Simulation summary

amorphous lanthanum silicon yttrium oxide (Si/(La+Si+Y) = 0.35, Y/(La+Si+Y) = 0.05) was studied in HSE06 (remark: a learned potential made the glass), where its calculated bandgap energy with band tails included equals 5.436 eV.
MgGaF5 [Immm] was studied in r2SCAN, where its hole mass parallel to the c-axis equals 2.5 m₀, its b-axis hole mass m_h,b equals 3.1 m₀ and its a-axis hole mass m_h,a equals 8.1 m₀.
YZrSb [I4/mmm] was studied in r2SCAN, where its shear modulus equals 45 GPa and its Young's modulus E equals 114 GPa.
Within r2SCAN + SOC, ordered PtTe0.5Se1.5 [C2/m] (remark: The undoped crystal's own electrons and holes change the coefficient by 10 μV/K or more up to 10²⁰ per cm³ at 300 K, up to 10²⁰ at 600 K and up to 10²¹ at 900 K, and the second set's often at heavier doping and lower temperature too. Those values, of which some even have their sign reversed, hang on the gap, and on giving electrons and holes the same relaxation time. r2SCAN usually makes a gap too narrow. HSE06 gives these bands a gap of 0.30 eV) is found to have a Seebeck coefficient at zero doping and T = 300 K of -64 uV/K, a Seebeck coefficient at zero doping and T = 600 K of -78 uV/K and a Seebeck coefficient at zero doping and T = 900 K of -90 uV/K.
K2SmHoTe4 [P2/m] was studied in r2SCAN+rVV10, where its K 3p PDOS per atom integrated over occupied states equals 6.0, its K 3p-band center vs. VBM (occupied states) equals -13.78 eV, its Sm 5d PDOS per atom integrated over occupied states equals 1.9, its Ho 5d PDOS per atom integrated over occupied states equals 1.8, its Te 5s PDOS per atom integrated over occupied states equals 1.7 and its Te 5s-band center vs. VBM (occupied states) equals -10.13 eV.
Within r2SCAN, Y11Cu4Al9 [Cmmm] is found to have a Fermi-level DOS projected onto Y 4d orbitals (per eV per Y atom) of 0.87, a Fermi-level DOS projected onto Cu 3d orbitals (per eV per Cu atom) of 0.11 and a Fermi-level DOS projected onto Al 3p orbitals (per eV per Al atom) of 0.33.
Within r2SCAN+U, CuTcO4Br [C2/m] is found to have an average QTAIM charge of Cu of 0.99 e, an average QTAIM charge of Tc of 2.60 e, an average QTAIM charge of O of -0.84 e and an average QTAIM charge of Br of -0.24 e.
Within r2SCAN+rVV10, a-Te-As-Sb (34 at.% As and 8 at.% Sb, balance Te) (remark: a learned potential made the glass; this method failed its lab check; its conductivities tend to be low) is found to have a κ_AF(100 K) of 0.133 W/mK, a κ_AF(150 K) of 0.137 W/mK, a κ_AF(200 K) of 0.139 W/mK, a κ_AF(250 K) of 0.140 W/mK, a κ_AF(400 K) of 0.141 W/mK and a κ_AF(500 K) of 0.141 W/mK.
Within r2SCAN, La2MgAg4Ga3 [P-4m2] is found to have a L* (CIELAB colour) of 79, a CIE a* of 0.00, a yellowness (b*) of 9 and a chroma C* of 9.
MnPaTeS2 [P2_1/m] was studied in HSE06, where its calculated band-gap energy equals 0.84 eV.
Within r2SCAN, Ru5Al4Si [P4/mmm] is found to have an unscreened Drude plasma energy of 7.09 eV, a minimum Drude plasma frequency over polarization directions of 6.26 eV, a lowest bulk plasmon energy of 23.41 eV, a negative of the ratio of the real to the imaginary part of the permittivity at 633 nm of 0.30, a solar energy absorption of an opaque layer of 35 % and a visible transmittance T_vis at a film thickness of 10 nm of 60 %.
MgRuSn2 [Cmcm] was studied in r2SCAN, where its Drude plasma frequency equals 2.83 eV, its root-mean-square Fermi velocity equals 5.06 ×10⁵ m/s, its figure of merit ρ_0λ equals 33.2 ×10⁻¹⁶ Ω m², its minimum plasma frequency equals 2.46 eV, its maximum Drude plasma frequency equals 3.16 eV and its ρ × λ (best axis) equals 27.0 ×10⁻¹⁶ Ω m².
Within PBEsol, Zn2Sn2Bi3As [C2] is found to have a cell volume per atom of 31.5 Å3/atom.
Tm2Te5 [Cmcm] was studied in r2SCAN+rVV10, where its wavelength at the reflectance minimum equals 500 nm and its reflectance R(λ_dip) equals 23 %.
An O-on-Sb antisite (O(Sb)) in anti-Ruddlesden-Popper Ca4Sb2O [I4/mmm] (at the chemical potential limit most favorable to the defect) was studied in r2SCAN+rVV10 with HSE06 band edges, where its formation energy E_f of the defect with charge +1 for a Fermi level at the top of the valence band equals 1.12 eV, its formation energy E_f of the defect with charge 0 for a Fermi level at the top of the valence band equals 2.43 eV and its formation energy E_f of the defect with charge -1 for a Fermi level at the top of the valence band equals 3.89 eV.
Within r2SCAN, Rh6Ir2Cu [C2/m] is found to have a formation energy from the elements of 0.01 eV per atom.
Within HSE06, ZrSi2 [Cmmm] (remark: doubtful: it includes the strain energy of another functional's geometry) is found to have a total energy with respect to the Cmcm structure of 106.9 meV per atom.
Within r2SCAN+rVV10, C17H18N2O2 [P-1] is found to have an average QTAIM charge of C of 0.16 e, an average QTAIM charge of H of 0.07 e, an average QTAIM charge of O of -1.20 e and an average QTAIM charge of N of -0.86 e.
Within HSE06, a Zn-for-Cu substitution (Zn(Cu)) in chalcopyrite CuGaTe2 (1-in-10 replacement) is found to have a calculated max. energy gap near E_F of 1.174 eV and a calculated energy of the lowest unoccupied state relative to the highest occupied state of 0.000 eV. In experiments on undoped CuGaTe2 (chalcopyrite, I-42d), the band gap is 1.23 eV.
Within BLYP, La3RhO7 [Cmcm] is found to have a magnetic moment per atom of 0.17 Bohr magnetons per atom.
Ti2AuSn [I4/mmm] was studied in r2SCAN, where its Ti-site V_zz equals 0.39 ×10²¹ V/m², its electric field gradient asymmetry η at the titanium nucleus equals 0.00, its absolute value of the nuclear quadrupole coupling constant of titanium equals 2.35 MHz, its highest Ti NQR frequency equals 0.504 MHz, its Sn-site V_zz equals -18.5 ×10²¹ V/m² and its electric field gradient asymmetry η at the tin nucleus equals 0.00.
Within r2SCAN, YZr3N4 [Cmmm] is found to have a L* (CIELAB colour) of 95, a CIE a* of -16, a yellowness (b*) of 52 and a chroma C* of 55.
Within r2SCAN+SOC, the neutral Y self-interstitial (Y(i)) in Y2ZrPd9 [P4/mmm] (relative to the pure elements, supercell of 24 atoms) (remark: doubtful: it includes the strain energy of another functional's geometry) is found to have an E_f of 7.47 eV.
Within r2SCAN+rVV10, ScPTe [Pmm2] is found to have a cell volume per atom of 24.8 Å3/atom.
zinc-blende ZnS [F-43m] was studied in AFQMC on the volume (with the RPA's size correction), where its B_AFQMC equals 77.5 GPa, its AFQMC atomic volume equals 19.71 Å3/atom and its relative change in cell volume on going from DFT to auxiliary-field QMC equals 0.7 %. In experiments on it, the bulk modulus is 76.5 GPa (sphalerite, isothermal) and the volume is 19.84 Å³/atom (diffraction).
Ta6NbW [Cmmm] was studied in r2SCAN, where its elastic stiffness C44 equals 65.1 GPa, its elastic stiffness C55 equals 69.4 GPa and its elastic stiffness C66 equals 65.4 GPa.
YbNiIr [Imma] was studied in r2SCAN, where its Ir 5d PDOS per atom integrated over occupied states equals 8.0 and its centre of gravity of the occupied Ir 5d states with respect to the Fermi energy equals -2.96 eV.
Within mBEEF, ScKTe2 [R3m] is found to have a calculated minimum direct energy gap of 1.780 eV.
Within r2SCAN, BaCa2Au2 [Cmc21] is found to have a width of the photon-energy range with hyperbolic dispersion of 0.00 eV and an average interband contribution to Im(ε) in the 800–2500 nm range of 39.
Within r2SCAN+rVV10, RuAg4 [R-3m] is found to have a formation energy from the elements of 0.24 eV per atom.
AgBF4 [Cmcm] (using the NaBF4 cell parameters) was studied in HSE06, where its mean nearest-neighbour distance equals 1.564 Å and its mean bond length between the Ag site and its 8 nearest neighbours equals 2.505 Å.
Within r2SCAN, TiTa3C [Amm2] is found to have a crystallographic density D_x of 12.78 g/cm^3, an energy above the convex hull of competing phases of 146 meV per atom, an atomisation energy per atom of 7.53 eV per atom and an electronic DOS g(E_F) of 0.78 per eV per atom.